DFT results

PbMgSeTe [No. 160] by DFT (PBE) -> volume 28.2 Å³/atom
WC-type TaN, uniaxial strain ∥ [1-100]: +2.25% by LDA (VWN) -> density of states within about 0.2 eV of the Fermi level 0.036 states/eV per atom
AlGaNP [No. 7], 2:2 superlattice by DFT (PBE) -> energy of formation -0.43 eV/atom
Co2V3O10 [C2] by r2SCAN meta-GGA -> net moment 0.20 μB/atom
KGaO$_2$ [No. 46] by r2SCAN meta-GGA -> energy of formation -2.02 eV/atom
CoNi$_2$CuAl$_2$ [No. 164] by r2SCAN meta-GGA -> largest atomic moment 1.25 μB, magnetisation 0.00 T, size of the spin polarisation at Fermi level 0.0 %, lead of parallel spins over the best other order -36 meV per magnetic atom
CoCu$_3$ [No. 139] by DFT (PBEsol) -> net moment 0.34 μB/atom
VNiGe [No. 62] by r2SCAN meta-GGA -> largest atomic moment 1.72 μB, magnetisation 0.00 T, size of the spin polarisation at Fermi level 0.0 %, lead of parallel spins over the best other order -109 meV per magnetic atom
SrMgS2 [P63mc] by r2SCAN+rVV10 -> density 2.85 g/cm³, energy above competing phases 186 meV/atom, cohesive energy 4.39 eV/atom
KBa$_4$P$_3$ [No. 140] by r2SCAN+rVV10 -> calculated least direct gap 0.83 eV
LuZnSn [F-43m], on the lattice of LuAuSn by DFT-LDA -> lowest optical phonon at the zone centre (negative if imaginary) 118.4 cm⁻¹
BiTe2 [P-3m1] by DFT (PBEsol) -> density 7.91 g/cm³, states at Fermi level 0.67 per eV per atom
bcc Ta, +1.5% equibiaxial strain in (001), other strain components zero by optB88-vdW -> density of states within about 0.2 eV of the Fermi level 1.415 states/eV per atom, mean Fermi velocity 5.671 10⁵ m/s, energy relative to the unstrained cell 10.77 meV/atom, mean in-plane stress, positive in tension 5.939 GPa
YbMgGa$_4$ [No. 187] by r2SCAN meta-GGA -> net moment 0.00 μB/atom
Ga$_2$AlN$_3$ [No. 119] by DFT-LDA -> volume 11.1 Å³/atom
SrCaIBr$_3$ [No. 4] by r2SCAN meta-GGA -> static permittivity 8.7
Heusler ScAu$_2$In by r2SCAN, from the optical spectrum -> plasma energy of the free electrons 6.13 eV
Bi$_2$O$_2$S [No. 58] by HSE06 hybrid DFT -> volume 17.9 Å³/atom
L12 ZrAl3 [Pm-3m] by r2SCAN meta-GGA -> resistivity at 300 K of a square wire 8 nm wide in r2SCAN 21.8 μΩ cm
La$_3$Ni$_2$B$_2$N$_3$ [No. 139] by DFT (PBE) -> density 7.00 g/cm³, energy above competing phases 6 meV/atom, cohesive energy 6.07 eV/atom, states at Fermi level 0.42 per eV per atom; vs measured: density 6.942 g/cm³ (tetragonal, calculated from X-ray cell)
W$_2$Re [No. 164] by r2SCAN meta-GGA -> density 19.75 g/cm³, energy above competing phases 71 meV/atom, cohesive energy 7.76 eV/atom, states at Fermi level 0.71 per eV per atom
SrSc$_2$F$_8$ [No. 12] by HSE06 hybrid DFT -> calculated band gap 8.10 eV
ordered AlP$_{0.5}$As$_{0.5}$ [No. 115] by PET-OMAD-S (machine-learned potential) -> volume 21.6 Å³/atom
Li$_6$BaZn$_2$ [No. 164], element: Ba by PET-OMat, harmonic (on a structure that the potential relaxed and DFT didn't) -> lowest optical phonon at Γ (negative if imaginary) by a learned potential 34 cm⁻¹, highest phonon at Γ without the LO shift by a learned potential 375 cm⁻¹, lowest phonon among the waves that double the cell (negative if imaginary) by a learned potential -14 cm⁻¹, most imaginary phonon (negative, or 0 if there is none) by a learned potential -39 cm⁻¹, top of the phonon spectrum by a learned potential 386 cm⁻¹
Zr3Pt4Sb4 [I-42m] by r2SCAN+rVV10 -> density 10.13 g/cm³, cohesive energy 5.86 eV/atom
BeN$_2$ [No. 176] by r2SCAN+rVV10 -> density 2.20 g/cm³, energy above competing phases 363 meV/atom, cohesive energy 4.85 eV/atom
zinc-blende BP [F-43m], +1.2% biaxial strain in the (001) plane by PBEsol+D3(BJ) -> volume 11.5 Å³/atom; vs measured: unstrained BP (F-43m): volume 11.68 Å³/atom (diffraction)
AcPd [No. 63] by r2SCAN+rVV10 -> density 9.97 g/cm³, energy above competing phases -48 meV/atom, cohesive energy 4.96 eV/atom, states at Fermi level 0.62 per eV per atom
TlICl [No. 139] by r2SCAN+rVV10, harmonic -> lowest optical phonon at Γ (negative if imaginary) by r2SCAN 24 cm⁻¹, highest phonon at Γ without the LO shift by r2SCAN 188 cm⁻¹, lowest phonon among the waves that double the cell (negative if imaginary) by r2SCAN 5 cm⁻¹, most imaginary phonon (negative, or 0 if there is none) by r2SCAN 0 cm⁻¹, top of the phonon spectrum by r2SCAN 204 cm⁻¹, mean phonon frequency by r2SCAN 78 cm⁻¹
ThOS [P4/nmm] by r2SCAN+rVV10 -> net moment 0.00 μB/atom
NaCu$_2$VS$_4$ [No. 111] by r2SCAN meta-GGA -> density 2.77 g/cm³, energy above competing phases 16 meV/atom, cohesive energy 4.05 eV/atom
TlBiS2 [R-3m] by r2SCAN+rVV10 -> density 7.41 g/cm³, energy above competing phases -23 meV/atom, cohesive energy 3.26 eV/atom